formula, symmetry, observed, functional, remark, result
Mn2NiCuAs2, "P-4m2, tetragonal", -, r2SCAN, -, maximum local moment m_max 3.97 μB; magnetisation μ0M 1.12 T; absolute DOS spin polarization at EF 100 %; energy of the lowest non-ferromagnetic order relative to the ferromagnetic state 109.8 meV per magnetic atom
Lu2ScTl3, "Cmmm, orthorhombic", -, r2SCAN, -, maximum local moment m_max 0.48 μB; magnetisation μ0M 0.00 T; absolute DOS spin polarization at EF 0.0 %; energy of the lowest non-ferromagnetic order relative to the ferromagnetic state -11.5 meV per magnetic atom
MnGa2Se4, "I-4, tetragonal", "ordered moment = 4.8 μB (for Mn, neutron powder diffraction at 4.2 and 3 K)", r2SCAN, -, maximum local moment m_max 4.30 μB; magnetisation μ0M 0.00 T; energy of the lowest non-ferromagnetic order relative to the ferromagnetic state -8 meV per magnetic atom
Pa3Ru6Ga5, "Immm, orthorhombic", -, r2SCAN, the magnetic order is undecided, maximum local moment m_max 0.53 μB; magnetisation μ0M 0.03 T; absolute DOS spin polarization at EF 17 %; energy of the lowest non-ferromagnetic order relative to the ferromagnetic state 0.8 meV per magnetic atom
KVF3, R-3m, -, PBE0, -, maximum local moment m_max 2.27 μB; magnetisation μ0M 0.00 T; energy of the lowest non-ferromagnetic order relative to the ferromagnetic state -76 meV per magnetic atom
rhombohedral LaNiO3, -, -, r2SCAN+U, -, maximum local moment m_max 1.22 μB; magnetisation μ0M 0.20 T; absolute DOS spin polarization at EF 100 %
V3Ni, Pm-3n, -, r2SCAN, -, maximum local moment m_max 0.37 μB; magnetisation μ0M 0.00 T; absolute DOS spin polarization at EF 0.0 %; energy of the lowest non-ferromagnetic order relative to the ferromagnetic state -5 meV per magnetic atom
CoFe2TcO6, "R3, rhombohedral", -, r2SCAN+U, -, maximum local moment m_max 3.92 μB; energy of the lowest non-ferromagnetic order relative to the ferromagnetic state -203 meV per magnetic atom
NaPrMn2O6, Imm2, -, r2SCAN, 4f moments left out, maximum local moment m_max 2.38 μB; magnetisation μ0M 0.00 T; energy of the lowest non-ferromagnetic order relative to the ferromagnetic state -61 meV per magnetic atom
CsVH3, "P4/mmm, tetragonal", -, r2SCAN+rVV10, -, maximum local moment m_max 1.09 μB; magnetisation μ0M 0.00 T; absolute DOS spin polarization at EF 0.0 %; energy of the lowest non-ferromagnetic order relative to the ferromagnetic state -123 meV per magnetic atom
LiOsO2F2, "I41md, tetragonal", -, r2SCAN, -, maximum local moment m_max 0.87 μB; magnetisation μ0M 0.00 T; energy of the lowest non-ferromagnetic order relative to the ferromagnetic state -46 meV per magnetic atom
CsMn2PO, "I4mm, tetragonal", -, r2SCAN+rVV10, -, maximum local moment m_max 3.61 μB; magnetisation μ0M 0.00 T; energy of the lowest non-ferromagnetic order relative to the ferromagnetic state -530 meV per magnetic atom
Li7V2O2Cl9, C2/m, -, r2SCAN+U+rVV10, the magnetic order is undecided, maximum local moment m_max 1.51 μB; magnetisation μ0M 0.14 T; energy of the lowest non-ferromagnetic order relative to the ferromagnetic state 0.0 meV per magnetic atom
Ce3NpO8, "R-3m, rhombohedral", -, r2SCAN, the magnetic order is undecided, maximum local moment m_max 2.59 μB; magnetisation μ0M 0.22 T; energy of the lowest non-ferromagnetic order relative to the ferromagnetic state 0.0 meV per magnetic atom
Y3TcRu2, P-3m1, -, r2SCAN, -, maximum local moment m_max 0.63 μB; magnetisation μ0M 0.09 T; absolute DOS spin polarization at EF 39 %; energy of the lowest non-ferromagnetic order relative to the ferromagnetic state 9 meV per magnetic atom
YCo5P3, "Pnma, orthorhombic", -, r2SCAN, the magnetic order is undecided, maximum local moment m_max 1.42 μB; magnetisation μ0M 0.00 T; absolute DOS spin polarization at EF 0.0 %; energy of the lowest non-ferromagnetic order relative to the ferromagnetic state -7 meV per magnetic atom
CaMn2, "P63/mmc, hexagonal", -, r2SCAN, -, maximum local moment m_max 4.24 μB; magnetisation μ0M 0.00 T; absolute DOS spin polarization at EF 0.0 %; energy of the lowest non-ferromagnetic order relative to the ferromagnetic state -239 meV per magnetic atom
AlB2-type PuB2, "P6/mmm, hexagonal", -, PBE, -, maximum local moment m_max 3.96 μB; magnetisation μ0M 0.00 T; absolute DOS spin polarization at EF 0.0 %; energy of the lowest non-ferromagnetic order relative to the ferromagnetic state -167 meV per magnetic atom
TiAu2, I4/mmm, -, PBE, -, maximum local moment m_max 0.46 μB; magnetisation μ0M 0.00 T; absolute DOS spin polarization at EF 0.0 %; energy of the lowest non-ferromagnetic order relative to the ferromagnetic state -9 meV per magnetic atom
Rb2CrH5, "P4/mmm, tetragonal", -, r2SCAN, -, maximum local moment m_max 2.20 μB; magnetisation μ0M 0.00 T; energy of the lowest non-ferromagnetic order relative to the ferromagnetic state -51 meV per magnetic atom
Al3V(OH)12, P1, -, r2SCAN, the magnetic order is undecided, maximum local moment m_max 1.55 μB; magnetisation μ0M 0.12 T; energy of the lowest non-ferromagnetic order relative to the ferromagnetic state 0.0 meV per magnetic atom
NbN2, "P-6m2, hexagonal", -, r2SCAN, -, maximum local moment m_max 0.35 μB; magnetisation μ0M 0.00 T; absolute DOS spin polarization at EF 0.0 %; energy of the lowest non-ferromagnetic order relative to the ferromagnetic state -53 meV per magnetic atom
RbMnFeS3, "C2/c, monoclinic", -, r2SCAN+rVV10, -, maximum local moment m_max 3.99 μB; magnetisation μ0M 0.00 T; energy of the lowest non-ferromagnetic order relative to the ferromagnetic state -328 meV per magnetic atom
Ga2CrVO6, "R3, rhombohedral", -, PBE, -, maximum local moment m_max 2.47 μB; magnetisation μ0M 0.58 T; absolute DOS spin polarization at EF 100 %; energy of the lowest non-ferromagnetic order relative to the ferromagnetic state 9 meV per magnetic atom